Task: estimate the r2SCAN+U result for CoRuF6 in R-3.
Answer: maximum local magnetic moment 2.62 Bohr magnetons and saturation magnetisation μ_0M_s 0.00 T

Task: estimate the r²SCAN result for VOs in Pm-3m.
Answer: maximum local magnetic moment 0.82 Bohr magnetons, saturation magnetisation μ_0M_s 0.31 T, spin polarization ratio at the Fermi energy (absolute value) 65 % and energy of the lowest non-ferromagnetic order relative to the ferromagnetic state 41 meV per magnetic atom

Task: estimate the r2SCAN+U result for NiCoMn2O6 in R3.
Answer: maximum local magnetic moment 2.58 Bohr magnetons, saturation magnetisation μ_0M_s 0.12 T and energy of the lowest non-ferromagnetic order relative to the ferromagnetic state -59 meV per magnetic atom

Task: estimate the r²SCAN result for MnNi2Pt in P4/mmm.
Answer: maximum local magnetic moment 3.73 Bohr magnetons, saturation magnetisation μ_0M_s 1.26 T, spin polarization ratio at the Fermi energy (absolute value) 16 % and energy of the lowest non-ferromagnetic order relative to the ferromagnetic state 95.6 meV per magnetic atom

Task: estimate the r2SCAN+U result for Rb2NiPdF6 in I4/mmm.
Answer: maximum local magnetic moment 1.70 Bohr magnetons, saturation magnetisation μ_0M_s 0.00 T and energy of the lowest non-ferromagnetic order relative to the ferromagnetic state -15 meV per magnetic atom

Q: What does r²SCAN give for CuMnF5 in C2/c?
A: The maximum local magnetic moment is 3.15 Bohr magnetons, the saturation magnetisation μ_0M_s is 0.40 T, the spin polarization ratio at the Fermi energy (absolute value) is 100 % and the energy of the lowest non-ferromagnetic order relative to the ferromagnetic state is -70 meV per magnetic atom.

Task: estimate the r²SCAN result for Sr2FeRhO6 in P4/mmm.
Answer: maximum local magnetic moment 3.29 Bohr magnetons, saturation magnetisation μ_0M_s 0.56 T, spin polarization ratio at the Fermi energy (absolute value) 46 % and energy of the lowest non-ferromagnetic order relative to the ferromagnetic state 35 meV per magnetic atom

Task: estimate the r2SCAN+rVV10 result for CrI2 in Immm.
Answer: maximum local magnetic moment 3.68 Bohr magnetons, saturation magnetisation μ_0M_s 0.00 T and energy of the lowest non-ferromagnetic order relative to the ferromagnetic state -6 meV per magnetic atom
When CrI2 (Cmc21) is measured, the ordered moment is 2.95 μB (for Cr, 8 K, time-of-flight neutron powder diffraction).

Task: estimate the r2SCAN+U+rVV10 result for chromium(III) oxychloride (CrOCl) in Pmmn (remark: the magnetic order is undecided).
Answer: maximum local magnetic moment 2.46 Bohr magnetons, saturation magnetisation μ_0M_s 0.74 T and energy of the lowest non-ferromagnetic order relative to the ferromagnetic state 0.0 meV per magnetic atom

Q: What does r²SCAN give for Ni3AgN in Pm-3m?
A: The maximum local magnetic moment is 0.37 Bohr magnetons, the saturation magnetisation μ_0M_s is 0.26 T, the spin polarization ratio at the Fermi energy (absolute value) is 54 % and the energy of the lowest non-ferromagnetic order relative to the ferromagnetic state is 13 meV per magnetic atom.

Task: estimate the GGA-PBE result for KMnI4 in Fdd2.
Answer: maximum local magnetic moment 3.65 Bohr magnetons, saturation magnetisation μ_0M_s 0.14 T and energy of the lowest non-ferromagnetic order relative to the ferromagnetic state 1 meV per magnetic atom

Task: estimate the r²SCAN result for CsUOCl4 in P4/mcc.
Answer: maximum local magnetic moment 0.92 Bohr magnetons, saturation magnetisation μ_0M_s 0.00 T and energy of the lowest non-ferromagnetic order relative to the ferromagnetic state -8 meV per magnetic atom

Q: What does r2SCAN+rVV10 give for Cu2MgMn3O8 in R-3m?
A: The maximum local magnetic moment is 2.66 Bohr magnetons, the saturation magnetisation μ_0M_s is 0.75 T and the energy of the lowest non-ferromagnetic order relative to the ferromagnetic state is 5 meV per magnetic atom.
In the lab, CuMg0.5Mn1.5O4 (alloy, spinel, Fd-3m) shows a saturation moment per atom of 0.399 μB (4.2 K, treated at 900 C in O2, furnace cooled).

Q: What does r2SCAN+U give for KCr2F6 in I2_12_12_1?
A: The maximum local magnetic moment is 2.78 Bohr magnetons, the saturation magnetisation μ_0M_s is 0.00 T and the energy of the lowest non-ferromagnetic order relative to the ferromagnetic state is -6 meV per magnetic atom.

Task: estimate the GGA-PBE result for Ba2EuI4Cl2 in Cc.
Answer: maximum local magnetic moment 6.85 Bohr magnetons, saturation magnetisation μ_0M_s 0.19 T and energy of the lowest non-ferromagnetic order relative to the ferromagnetic state 0.0 meV per magnetic atom

Q: What does r²SCAN give for CeCo12B6 in R-3m?
A: The maximum local magnetic moment is 1.36 Bohr magnetons, the saturation magnetisation μ_0M_s is 0.55 T and the spin polarization ratio at the Fermi energy (absolute value) is 20 %.
When CeCo12B6 (R-3m) is measured, the saturation moment per atom is 0.284 μB (SrNi12B6 type, 4.2 K).

Q: What does r2SCAN+U give for Rb2FeI2Br2 in P2_12_12 (remark: the magnetic order is undecided)?
A: The maximum local magnetic moment is 3.56 Bohr magnetons, the saturation magnetisation μ_0M_s is 0.13 T and the energy of the lowest non-ferromagnetic order relative to the ferromagnetic state is 0.0 meV per magnetic atom.

Task: estimate the r²SCAN result for Fe5O8 in R-3m.
Answer: maximum local magnetic moment 3.56 Bohr magnetons, saturation magnetisation μ_0M_s 0.33 T, spin polarization ratio at the Fermi energy (absolute value) 100 % and energy of the lowest non-ferromagnetic order relative to the ferromagnetic state -405 meV per magnetic atom

Task: estimate the r2SCAN+rVV10 result for AgIrF6 in R-3.
Answer: maximum local magnetic moment 0.79 Bohr magnetons, saturation magnetisation μ_0M_s 0.21 T, spin polarization ratio at the Fermi energy (absolute value) 100 % and energy of the lowest non-ferromagnetic order relative to the ferromagnetic state 14.4 meV per magnetic atom

Q: What does r2SCAN+U give for orthorhombic La2CoO4?
A: The maximum local magnetic moment is 2.48 Bohr magnetons, the saturation magnetisation μ_0M_s is 0.00 T and the energy of the lowest non-ferromagnetic order relative to the ferromagnetic state is -80 meV per magnetic atom.
Measurements on it find an ordered moment of 2.9 μB (for Co).

Q: What does r2SCAN+U give for Rb2HgNiF6 in Fm-3m?
A: The maximum local magnetic moment is 1.73 Bohr magnetons, the saturation magnetisation μ_0M_s is 0.00 T and the energy of the lowest non-ferromagnetic order relative to the ferromagnetic state is -10 meV per magnetic atom.

Q: What does r2SCAN+U give for Na3Ni5O10Br2 in P1 (remark: the magnetic order is undecided)?
A: The maximum local magnetic moment is 0.93 Bohr magnetons, the saturation magnetisation μ_0M_s is 0.00 T and the energy of the lowest non-ferromagnetic order relative to the ferromagnetic state is 0.0 meV per magnetic atom.

Task: estimate the r2SCAN+U result for Fe2O3 in P3m1.
Answer: maximum local magnetic moment 3.96 Bohr magnetons
In the lab, Fe2O3 (α, R-3c) shows an ordered moment of 4.9 μB (for Fe).

Q: What does r²SCAN give for LuMnAl in P4122?
A: The maximum local magnetic moment is 3.52 Bohr magnetons, the saturation magnetisation μ_0M_s is 0.00 T, the spin polarization ratio at the Fermi energy (absolute value) is 0.0 % and the energy of the lowest non-ferromagnetic order relative to the ferromagnetic state is -167 meV per magnetic atom.